Computed values

rhombohedral Sc6Ni12IrPt3Si7 (space group R3m, #160); DFT (r2SCAN); shear modulus G: 81 GPa; Young's modulus: 211 GPa
Sr2NiMoO6 (space group Fm-3m); hybrid DFT (HSE06); theoretical E_g: 3.6 eV [observed: Sr2NiMoO6 (I4/m): band gap = 2.1 eV (nanostructure, optical absorption)]
orthorhombic CsGdCdSe3 (space group Cmcm, #63); r2SCAN+rVV10; elastic stiffness C11: 63.0 GPa; elastic stiffness C12: 15.5 GPa; elastic stiffness C13: 13.6 GPa; elastic stiffness C22: 34.0 GPa; elastic stiffness C23: 10.4 GPa; elastic stiffness C33: 77.6 GPa
hexagonal La3AgSnS7 (space group P6_3, #173), electrons as charge carriers; HSE06+SOC; (S²σ/τ)_max at T = 300 K: 10 ×10¹⁰ W/(m K² s); (S²σ/τ)_max at T = 600 K: 20 ×10¹⁰ W/(m K² s); (S²σ/τ)_max at T = 900 K: 24 ×10¹⁰ W/(m K² s)
orthorhombic BeF2 (space group Pbcm, #57); rev-vdW-DF2; theoretical E_g: 8.3 eV
ScFe6Si6 (space group P6/mmm); DFT (r2SCAN); electronic density of states at the Fermi level N(E_F): 0.38 per eV per atom
ε1-Cu3Ge (space group Pmmn, #59); r2SCAN, from the Fermi surface; direction-averaged plasma frequency: 6.90 eV
orthorhombic SrPtAgAl5 (space group Imm2, #44); DFT (r2SCAN); atomic volume: 19 Å³/atom
BaAg2SnTe4 (space group I222); DFT (PBEsol); atomic volume: 32 Å³/atom
orthorhombic MgPdAl (space group Imma, #74); DFT (r2SCAN); color coordinate L*: 82; a* coordinate in CIELAB color space: 0.00; b*: 4; CIELAB chroma: 4
Ag (001)/RuB2 (110) (ruthenium diboride type) stack; r2SCAN+rVV10; work of separation: 2.56 J m-2; metal–substrate work of adhesion W_a (not exceeding 2σ_metal): 2.56 J m-2; contact angle: 13 deg; vertical distance across the interface: 2.01 Å
monoclinic Zr2Pd3Au4 (space group C2/m, #12); DFT (r2SCAN); bulk modulus K: 169 GPa
tetragonal Fe2NbIn (space group P4/mmm, #123); DFT (r2SCAN); orbital-resolved DOS at E_F for Nb 4d (eV⁻¹ per Nb atom): 0.67; orbital-resolved DOS at E_F for Fe 3d (eV⁻¹ per Fe atom): 0.48; orbital-resolved DOS at E_F for In 5s (eV⁻¹ per In atom): 0.018; orbital-resolved DOS at E_F for In 5p (eV⁻¹ per In atom): 0.11
cubic CaMnCr4Se8 (space group F-43m, #216), -0.5% uniaxial strain along [111]; DFT (PBEsol); lowest zone-centre optic mode frequency (negative when imaginary): 73.06 cm-1
hexagonal HfB2; vdW-DF-cx; formation energy per atom: -1.1 eV/atom [observed: formation enthalpy = -336.1 kJ/mol (298 K)]
monoclinic Hf2Cr4Ge3C3 (space group C2/c, #15); DFT (r2SCAN); orbital-resolved DOS at E_F for Hf 5d (eV⁻¹ per Hf atom): 0.42; orbital-resolved DOS at E_F for Cr 3d (eV⁻¹ per Cr atom): 0.89; orbital-resolved DOS at E_F for Ge 4s (eV⁻¹ per Ge atom): 0.019; orbital-resolved DOS at E_F for Ge 4p (eV⁻¹ per Ge atom): 0.25; orbital-resolved DOS at E_F for C 2p (eV⁻¹ per C atom): 0.074
orthorhombic Rb2AgSb (space group Cmcm, #63); r2SCAN+rVV10; E_hull: 0.0 meV atom⁻¹; cohesion energy: 2.37 eV/atom; mass density: 4.51 g/cm^3; SOC-corrected formation energy: -0.466 eV/atom
HfTiSe4 (space group P2/m); r2SCAN+rVV10 shifted to the HSE06 gap; n(589 nm) nearly ⊥ bc: 3.02; index of refraction at 589 nm for light polarized 4° from the c-axis: 4.27; refractive index for 589 nm light polarised parallel to the b-axis: 4.49
orthorhombic K2BeH4 (space group Pnma, #62); r2SCAN shifted to the HSE06 gap; n(0): 1.62; high-frequency relative permittivity: 2.62; n at 589 nm: 1.65; optical anisotropy Δn in the long-wavelength limit: 0.002; Δn at 589 nm: 0.002; reciprocal dispersive power: 32
rhombohedral Hf2V3Ir (space group R-3m, #166); PBEsol+SOC; electrical resistivity at 300 K: 23 uOhm cm
tetragonal CrFe2Pt (space group I4/mmm, #139); DFT (r2SCAN); theoretical E_g: 0.0 eV
orthorhombic Rb2As3 (space group Fmmm, #69); r2SCAN+rVV10; bulk modulus K: 16 GPa
tetragonal Rb3PtO4 (space group I4/mmm, #139), neutral O vacancy defect, 32-atom cell; HSE12s (remark: doubtful: the run may have ended in a false, metastable or unconverged electronic or spin state); density of states within about 0.4 eV of the Fermi energy: 0.446 states/eV per atom
Ca10InNb5O24 (space group P1); DFT (r2SCAN); formation energy per atom: -3.1 eV/atom
triclinic Ba(AsF6)2 (space group P1, #1), substitutional Si on the As site, site 1a at 0.9 0.67 0.74; hybrid DFT (HSE06) (remark: further charges may be stable); acceptor ionization energy (0/-1): 2.61 eV; E_CBM - E(0/-1): 5.44 eV
Mg3AgAu (space group C2/m); DFT (r2SCAN); electric field gradient V_zz at Ag: -1.71 ×10²¹ V/m²; quadrupole asymmetry parameter for silver: 0.38
Ba4Tl3InBi4 (space group Cm); PET-OMat-S (machine-learned potential) (remark: without LO-TO splitting); highest optical phonon frequency at Γ: 104 cm-1
monoclinic C7H6Br2N4Zn (space group P2_1/c, #14); r2SCAN+rVV10; mean atoms-in-molecules (AIM) charge on Zn: 1.13 e; mean atoms-in-molecules (AIM) charge on C: 0.52 e; mean atoms-in-molecules (AIM) charge on N: -1.09 e; mean atoms-in-molecules (AIM) charge on H: 0.14 e; mean atoms-in-molecules (AIM) charge on Br: -0.64 e
trigonal BaLa4Ti4O15 (space group P3c1, #158); hybrid DFT (HSE06); theoretical direct band gap: 4.56 eV [observed: BaLa4Ti4O15 (P-3c1): band gap = 3.85 eV (powder, diffuse reflectance onset)]
Nb3CN2 (space group P-62m); DFT (PBEsol); bulk modulus K: 321 GPa
K2WCl6 (space group C2/m); r2SCAN+U+rVV10 shifted to the HSE06 gap; index of refraction at 589 nm for light polarized 39° from the c-axis: 1.96; refractive index n at 40° from [010] (λ = 589 nm): 1.99; n(589 nm) nearly ⊥ bc: 2.04
rhombohedral Ba7Nb(BO3)6 (space group R-3, #148); DFT (r2SCAN); magnetization M: 0.0 Bohr magnetons per atom